DFT results

AgInSeS (I212121) by r²SCAN+rVV10 -> E above hull 5 meV per atom, cohesion energy 3.42 eV atom⁻¹, ρ 5.37 g/cm3
Ba7Fe5Ge2O20 (R-3m) by r²SCAN+U -> zz component of the Ge electric-field-gradient tensor in its principal axis system -8.19 ×10²¹ V/m², Ge-site field-gradient asymmetry parameter 0.00, Ge NQCC (absolute value) 38.8 MHz, highest zero-field quadrupole resonance frequency of the Ge nuclei 6.47 MHz
fergusonite-type NdTaO4 by HSE06 -> electronic contribution to the dielectric constant 4.06, index of refraction (n) 2.02, refractive index anisotropy (Δn) 0.094, reflectance in the transparent region below the gap 0.113, electronic contribution to the polarizability 9.61 Å³ per formula unit; vs observed: electronic permittivity = 4.57 (M-type fergusonite, I2/a, ceramic, 300 K, infrared reflectivity fit)
Sr2Pd3AgZn4 (P-4m2) by r2SCAN (remark: metallic, and in good metals electrons carry most of the heat) -> ratio of bulk modulus to shear modulus 4.16, speed of longitudinal sound waves 3.75 km/s, transverse sound velocity 1.60 km/s, mean sound speed 1.81 km/s, θ_Debye 198 K, minimum lattice thermal conductivity 0.52 W/mK
LiIrCl6 (C2) by r2SCAN -> TN 148 K, mean-field transition temperature TMF 198 K, θCW 124 K, magnon bandwidth 80 meV, maximum spin wave speed c_max 16 km/s, lowest magnon velocity 9.0 km/s
BaCo2(P2O7)2 (P-1) by r²SCAN+U -> energy separation to the next valence band of the same spin 0.00 eV
Mg3ZrIr4 (P4/mmm) by r2SCAN -> absorptive part of the interband relative permittivity at 0.5 eV 30, absorptive part of the interband relative permittivity at 0.75 eV 26, absorptive part of the interband relative permittivity at 1 eV 17, absorptive part of the interband relative permittivity at 1.25 eV 13, absorptive part of the interband relative permittivity at 1.5 eV 13, absorptive part of the interband relative permittivity at 2 eV 24
uranium germanide (U5Ge4) (P63/mcm) by r2SCAN -> absolute value of the spin moment μS at the Ge site (SOC included) 0.12 Bohr magnetons, total spin moment (SOC included) 14.38 μB per formula unit
TaNbRh6 intermetallic (P4/mmm) by r2SCAN -> average volume per atom 14.5 Å^3/atom
BaSrMgAsP (Cmc21), negative charge carriers (e⁻) by HSE06 with spin–orbit coupling -> thermopower at 300 K for a doping level of 1e+18 cm⁻³ -396 μV K⁻¹, thermopower at 300 K for a doping level of 1e+19 cm⁻³ -207 μV K⁻¹, thermopower at 300 K for a doping level of 1e+20 cm⁻³ -66 μV K⁻¹
Mn2FeNi9 intermetallic (P4/mmm) by r2SCAN -> elastic stiffness C11 280 GPa, elastic stiffness C12 156 GPa, elastic stiffness C13 157 GPa, elastic stiffness C33 279 GPa, elastic stiffness C44 149 GPa, elastic stiffness C66 148 GPa
calcium manganese chloride (CaMnCl6) (C2) by LDA (remark: doubtful: it includes the strain energy of another functional's geometry) -> formation energy from the elements -1.71 eV atom⁻¹